r2SCAN run on Y6IrCu5 intermetallic (Cmmm) finished: distance between the nearest yttrium and iridium atoms = 2.96 angstrom, distance between the nearest yttrium and copper atoms = 2.97 angstrom
r2SCAN run on BaTiO3 (BTO) (C2/c) finished: energy above the convex hull = 136 meV atom⁻¹, cohesive energy per atom = 6.32 eV atom⁻¹, mass density = 4.91 g cm⁻³; vs experiment: BaTiO3 (P4mm): density = 6.02 g/cm³ (300 K)
PET-OMAD-S+D3(BJ) (machine-learned potential) run on C20H8S2 (P21/c), at 1.5 GPa finished: cell volume per atom = 9.3 A^3/atom; vs experiment: C20H8S2 (P21/c) at ambient pressure: volume = 10.75 Å³/atom (173 K, diffraction)
r2SCAN+rVV10 run on Cu2SiTe3 (Imm2) finished: shear modulus G = 27.7 GPa, Young's modulus = 72.2 GPa, transverse contraction ratio = 0.30, mass density = 5.81 g cm⁻³, incompressibility K = 61.6 GPa, Ranganathan–Ostoja-Starzewski anisotropy index = 0.80; vs experiment: Cu2SiTe3 (cubic, F-43m): density = 5.69 g/cm³ (calculated from X-ray cell)
r2SCAN with spin–orbit coupling run on Cu2GeO3 (Imm2), holes (remark: The undoped crystal's own electrons and holes change the coefficient by 10 μV/K or more up to 10²⁰ per cm³ at 300 K, up to 10²¹ at 600 K and up to 10²¹ at 900 K, and the second set's often at heavier doping and lower temperature too. Those values, of which some even have their sign reversed, hang on the gap, and on giving electrons and holes the same relaxation time. r2SCAN can close a real gap. HSE06 gives these bands a gap of 1.30 eV) finished: Seebeck coefficient (1e+18 cm⁻³ doping, 900 K) = -92 uV/K, Seebeck coefficient (1e+19 cm⁻³ doping, 900 K) = -91 uV/K, Seebeck coefficient (1e+20 cm⁻³ doping, 900 K) = -77 uV/K, Seebeck coefficient (1e+21 cm⁻³ doping, 900 K) = 84 uV/K
rVV10 run on C29H23OP (Cc), at 2 GPa finished: distance from O to its farthest first-shell neighbor = 1.513 angstrom, relative change in volume ΔV/V_0 = -9.987 %
mBEEF run on WFe2AuN (tungsten iron gold nitride) (P4/mmm), on the lattice of CrFe2AuN finished: calculated E_gap = 0.00 eV
r2SCAN+rVV10 run on BrHIRb (Pm) finished: n(Rb 4p) per atom summed over filled states = 6.0, mean energy of the filled rubidium 4p states measured from the valence band edge = -9.82 eV, n(H 1s) per atom summed over filled states = 0.7, mean energy of the filled hydrogen 1s states measured from the valence band edge = -5.18 eV, n(I 5p) per atom summed over filled states = 5.5, mean energy of the filled iodine 5p states measured from the valence band edge = -0.62 eV
r2SCAN with HSE06 band edges run on kesterite CZTSe (I-4), Zn on the Sn site (remark: further charges may be stable) finished: (-/2-) CTL above the VBM = 0.19 eV, (-/2-) CTL below the CBM = 0.59 eV
r2SCAN+U run on CoO24P6Ti4 (R-3), at 300 K finished: phonon frequency at 50% of cumulative κ_lat (grain size 100 nm) = 75 1/cm, phonon frequency at 90% of cumulative κ_lat (grain size 100 nm) = 299 1/cm
HSE12s run on Pd2AgGa (P4/mmm), (110) surface, 6.2 Å film finished: work function Φ = 4.46 eV
r2SCAN+rVV10 run on Ba3Ge4Te (I4/mcm), neutral Te vacancy finished: change in total cell magnetization due to one vacancy = 0.19 μB
r2SCAN+U+rVV10 run on RbCuMn2Cl8 (P-3) finished: density-of-states mass of conduction electrons = 3.4 mₑ, effective DOS N_c (T = 300 K) = 1.6e+20 per cm³, CB1–CB2 separation within the CBM spin channel = 0.04 eV, opposite-spin CB edge relative to the overall CB minimum = 3.88 eV, hole mass = 2.8 mₑ, m_h* (DOS) = 2.5 mₑ
HSE06 run on Pb5S5SnTe (P3m1) (remark: doubtful) finished: calculated lowest direct bandgap = 1.139 eV
r2SCAN run on Ta2Nb3Mo4 intermetallic (P-3m1) finished: lightness (L*) = 81, color coordinate a* = 1, CIELAB b* = 1, C* = 1
r2SCAN run on SrPdGeN (P4/nmm) finished: imaginary dielectric function ε_2 (interband only) at 0.5 eV = 3.0, imaginary dielectric function ε_2 (interband only) at 0.75 eV = 8.5, imaginary dielectric function ε_2 (interband only) at 1 eV = 9.9, imaginary dielectric function ε_2 (interband only) at 1.25 eV = 6.8, imaginary dielectric function ε_2 (interband only) at 1.5 eV = 7.1, imaginary dielectric function ε_2 (interband only) at 2 eV = 5.0
HSE06 with spin–orbit coupling run on Cu2SiSe3 (Cc) finished: intrinsic electrical conductivity in the most conductive direction divided by the relaxation time at 900 K = 0.0017 ×10¹⁸ per Ω m s, electrical conductivity divided by relaxation time (undoped, second-best conducting axis, 900 K) = 0.00086 ×10¹⁸ per Ω m s, smallest eigenvalue of the σ/τ tensor at zero doping and 900 K = 0.00078 ×10¹⁸ per Ω m s
OFR2 run on WSi (tungsten silicide) (P4/nmm) finished: near-Fermi-level density of states (DOS, window half-width ≈ 0.2 eV) = 0.246 states/eV per atom, avg. Fermi velocity v_F = 4.713 10⁵ m/s
r2SCAN+rVV10 run on ZnMnIn4Se8 (zinc manganese indium selenide) (P-4) finished: C16 = 0.0 GPa
AM05 run on U2BiSbTe2 (P-4m2), 1 + 1 superlattice finished: near-Fermi-level density of states (DOS, window half-width ≈ 0.4 eV) = 2.303 states/eV per atom, spin polarization near the Fermi level = 86.83 %, maximum site-projected spin moment = 2.441 μB
r2SCAN run on MgFe3Ru3P4 (magnesium iron ruthenium phosphide) (P-6m2) finished: resistivity × MFP, worst axis = 37.8 ×10⁻¹⁶ Ω m²
HSE06 with spin–orbit coupling run on Cu2MgS2Se2Si (Fmm2), electron transport finished: largest ratio of power factor to scattering time at 300 K with a thermopower of at least 100 μV/K in magnitude = 1.9 ×10¹⁰ W/(m K² s), largest ratio of power factor to scattering time at 600 K with a thermopower of at least 100 μV/K in magnitude = 5.4 ×10¹⁰ W/(m K² s)
HSE06 run on Ta3NbW2Cu2 (Pmm2) (remark: doubtful: it includes the strain energy of another functional's geometry) finished: formation energy from the elements = 0.07 eV atom⁻¹
LDA run on NiCuGa4 intermetallic (Fmmm), Li-on-Ni substitution, 1 in 4 finished: near-Fermi-level density of states (DOS, window half-width ≈ 0.4 eV) = 0.400 states/eV per atom
r2SCAN+U run on CaCuO2 (P6122) finished: magnetization M = 0.00 μB/atom
r2SCAN run on SrLaMg2Ru (P4/mmm) finished: electronic DOS at the Fermi energy = 0.71 per eV per atom
r2SCAN run on MgAgGa intermetallic (P-62m) finished: reflectance (λ = 450 nm) = 77 %, reflectance (λ = 550 nm) = 71 %, reflectance (λ = 633 nm) = 68 %, reflectance (λ = 650 nm) = 67 %
mBEEF run on NiWP2 (nickel tungsten phosphide) (P63/mmc) finished: calculated E_gap = 0.00 eV
r2SCAN with HSE06 band edges run on CaB2C2 (I4/mcm), Ca vacancy finished: acceptor ionization energy (0/-) = 0.02 eV, (0/-) CTL below the CBM = 0.97 eV, (-/2-) CTL above the VBM = 0.08 eV, (-/2-) CTL below the CBM = 0.91 eV
PBEsol run on Y2ZrZn3 intermetallic (P-3m1), (10-10) slab, 12.6 Å film finished: work function Φ = 3.16 eV
r2SCAN run on CaCl4I2RbV (C2), spins alternating (110) planes finished: maximum site-projected spin moment = 1.885 μB
r2SCAN run on Y2MoO6 (I41/acd) finished: pressure derivative of the band gap = -49.5 meV/GPa, calculated volume deformation potential of the band gap a_V = 6.06 eV, calculated rate of change of the minimum vertical gap with the natural logarithm of volume = 5.45 eV, incompressibility K = 122 GPa